First-principles data

SrCrF4 (C2/c) by r2SCAN+U -> atomic volume 14.7 Å^3/atom [lab value: SrCrF4 (I4/mcm): volume 14.64 Å³/atom (diffraction)]
orthorhombic Ba1 Bi1 Cd1 Sb1 Sr1 (Cmc21, orthorhombic) by r2SCAN+rVV10 -> atomic volume 36.7 Å^3/atom
Ce2PuI6 (C2/m) by r2SCAN+rVV10 -> atomic volume 40.2 Å^3/atom
tetragonal Sr-Au-Sn compound Sr2AuSn (P4/mmm, tetragonal) by r²SCAN -> atomic volume 30.6 Å^3/atom
triclinic Nb-Cr-In compound Nb3Cr2In (P-1, triclinic) by r²SCAN -> atomic volume 17.0 Å^3/atom
C7H8N2O2 (Cc) by r2SCAN+rVV10 -> atomic volume 8.7 Å^3/atom [lab value: volume 9.56 Å³/atom (150 K, diffraction)]
Sc5C3N (P63mc) by r²SCAN -> atomic volume 15.7 Å^3/atom
orthorhombic strontium gallium telluride (SrGa2Te4) (Cccm, orthorhombic) by r²SCAN -> atomic volume 33.8 Å^3/atom [lab value: volume 32.54 Å³/atom (diffraction)]